With r²SCAN+rVV10, we obtain for the (010) wurtz-stannite AgCd2GaSe4 surface (#31) (Se-terminated, with Ag beneath, from the bulk band edges) a surface electron affinity χ of 5.05 eV. Calculations on orthorhombic AgAuAl (#63) with r2SCAN (remark: metallic, and in good metals electrons carry most of the heat) yield a K/G of 3.60, a v_l of 3.56 km/s, a transverse sound velocity of 1.60 km/s, an average elastic wave velocity v_m of 1.81 km/s, a Debye temp. of 211 K and a minimum phonon thermal conductivity of 0.58 W m⁻¹ K⁻¹. With r2SCAN, we obtain for the (10-10) trigonal PbBAsO5 surface (#144) a specific surface energy of 0.42 J m⁻². With r²SCAN+rVV10, we obtain for monoclinic AgUCl6 (#12) a stiffness coefficient c11 of 40.9 GPa, a stiffness coefficient c12 of 7.8 GPa, a stiffness coefficient c13 of 22.6 GPa, a stiffness coefficient c22 of 23.3 GPa, a stiffness coefficient c23 of 6.8 GPa and a stiffness coefficient c33 of 37.4 GPa. With r2SCAN, we obtain for rhombohedral Na2BaMgI6 (#146) a mean atomic volume of 40.5 Å³/atom. With r²SCAN+U, we obtain for trigonal AgZnFeF6 (#163) a shear modulus of 16.3 GPa, a Young's modulus of elasticity of 44.4 GPa, a Poisson ratio of 0.36, a density of 4.60 g/cm^3, a B of 45.5 GPa and an A_U of 1.5. Calculations on triclinic Dy2CdGe4O12 (#2) with r2SCAN (remark: 4f levels left out) yield an energy above the convex hull of 24 meV atom⁻¹ and a density of 5.78 g/cm^3. Calculations on monoclinic K2In2S3Te (#5) with HSE06 yield a formation energy from the elements of -0.96 eV/atom. Calculations on rhombohedral W2O3 (#167) with LDA (remark: doubtful: it includes the strain energy of another functional's geometry) yield a formation energy from the elements of -1.97 eV/atom. With r²SCAN+rVV10, we obtain for orthorhombic Ba2MgSnS5 (#36) a m_e* of 0.30 m0. With r2SCAN, we obtain for the (001) monoclinic U2W3Si4 surface (#14) (terminated by half a layer of W, with U beneath) a sphere-integrated magnetic moment of the topmost uranium atoms of 2.41 Bohr magnetons. With r2SCAN, we obtain for Sr2Zn5Si (Cmcm) a product of resistivity and electron mean free path along the least favourable axis of 26.7 ×10⁻¹⁶ Ω m² and a charge-current spin polarization P_j of 2 %. Calculations on CeNiGa (Pnma) with r2SCAN yield a largest magnetic moment from the spin density integrated over an atomic sphere of 0.74 Bohr magnetons and a total energy of the lowest non-AM ordering minus that of the lowest AM ordering of -3.2 meV per magnetic atom. Calculations on hexagonal AgCuCr2O4 (#187) with r²SCAN+U yield a nearest-neighbour bond length d(Cu–O) of 1.84 Å, a nearest-neighbour bond length d(Cr–O) of 1.99 Å and a nearest-neighbour bond length d(Ag–O) of 2.10 Å. Calculations on PaNiAg4 (F-43m) with r2SCAN (remark: the magnetic order is undecided) yield a total magnetic moment per atom of 0.07 μ_B/atom. With r2SCAN, we obtain for tetragonal LaNi2BiSb (#129) a DOS at the Fermi level (SOC included) of 0.46 per eV per atom. With r2SCAN, we obtain for MgCd7O8 (P3m1) a Mg-site V_zz of 0.042 ×10²¹ V/m², an EFG asymmetry parameter η at the Mg site of 0.00, a Mg NQCC (absolute value) of 0.202 MHz and a highest nuclear quadrupole resonance frequency of magnesium of 0.061 MHz. Calculations on Cd4MnTe5 (I-4) with r²SCAN+rVV10 yield an absolute value of the spin moment μ_S at the Mn site (SOC included) of 4.37 Bohr magnetons. Calculations on A15 Mo3Pt (Pm-3n) (+1% biaxial strain in the (001) plane) with r2SCAN yield a mean atomic volume of 15.7 Å³/atom. Measurements on unstrained Mo3Pt (Pm-3n) find a volume of 15.50 Å³/atom (diffraction). With r2SCAN, we obtain for KPbBiTeO6 (R3) a calculated energy gap of 3.49 eV. With r²SCAN+rVV10 and r²SCAN, we obtain for W2TeSe3 (P3m1) a maximum squared thickness-shear coupling factor of 0.3 %, a highest transverse thin-film piezoelectric coefficient e_31,f of 0.04 C/m² and a largest piezoelectric energy harvesting (PEH) figure of merit of 0.01 GPa. Calculations on a (11-20) film of Gd2O3 (about 7 Å thick) with PBEsol yield a max. atomic spin moment m_s of 6.826 Bohr magnetons. With r2SCAN, we obtain for the (1-10) triclinic Cu2InAlSe3S surface (#1) a specific surface energy of 0.46 J m⁻². Calculations on tetragonal CaInP (#129) with r²SCAN+rVV10 yield a ħω_p of 3.57 eV, a r.m.s. Fermi speed of 7.15 ×10⁵ m/s, a ρλ of 29.9 ×10⁻¹⁶ Ω m², a minimum unscreened plasma frequency of 2.17 eV, a maximum plasma frequency of 4.10 eV and a product of resistivity and electron mean free path along the most favourable axis of 23.5 ×10⁻¹⁶ Ω m². Calculations on O vacancy in BaSbO(BO3) (Pnma) (site 4c at 0.41 0.25 0.58, in the growth that favours it most) with r²SCAN with HSE06 band edges (remark: further charges may be stable) yield an E_form at the VBM (q = +2) of -3.60 eV, an E_form at the VBM (q = +1) of -0.99 eV and an E_form at the VBM (q = 0) of 1.30 eV. Calculations on monoclinic Na2SrMg(PO4)2 (#15) (temperature: 300 K) with r2SCAN yield a lattice thermal conductivity κ_L of 1.9 W m⁻¹ K⁻¹, a monoisotopic lattice thermal conductivity of 1.9 W m⁻¹ K⁻¹, a phonon thermal conductivity κ_ph in grains of size 100 nm of 1.7 W m⁻¹ K⁻¹, a lattice heat diffusivity of 0.74 mm²/s and a volumetric heat capacity at constant volume of 2.53 MJ/(m³ K). With r²SCAN with HSE06 band edges, we obtain for the point defect P_{N} in hexagonal MoN2 (#194) (equilibrated with the crystal's decomposition phases) an E_form at the VBM (q = 0) of 2.76 eV. With r²SCAN + SOC, we obtain for tetragonal Ba3In2O6 (#139) a conductivity-to-relaxation-time ratio (undoped, a direction, 900 K) of 0.0024 ×10¹⁸ per Ω m s and an intrinsic c-axis conductivity normalised by the relaxation time τ at 900 K of 0.00036 ×10¹⁸ per Ω m s. Calculations on C21H13BF2N2S (P-1) with r²SCAN+rVV10 yield a C 2p electron count per atom (filled states) of 2.8, a band center ε_2p − E_VBM of occupied C states of -5.05 eV, a H 1s electron count per atom (filled states) of 0.7, a band center ε_1s − E_VBM of occupied H states of -6.30 eV, a B 2p electron count per atom (filled states) of 1.1 and a band center ε_2p − E_VBM of occupied B states of -7.29 eV. With r2SCAN, we obtain for hexagonal Ta3NbC2N2 (#187) a formation energy from the elements of -0.82 eV/atom. Calculations on brookite TiO2 (#61) (+4.5% shear, axes [100] and [001]) with r2SCAN (remark: without LO-TO splitting) yield a highest phonon wavenumber at q = 0 (without LO–TO splitting) of 863 cm^-1. Measurements on unstrained TiO2 (rutile, P42/mnm) find a highest zone-centre phonon of 826 cm⁻¹ (Raman). Calculations on Y5Al4 (P21/c) with r2SCAN yield an Y 4d PDOS at E_F (states/eV/Y atom) of 0.82 and an Al 3p PDOS at E_F (states/eV/Al atom) of 0.59.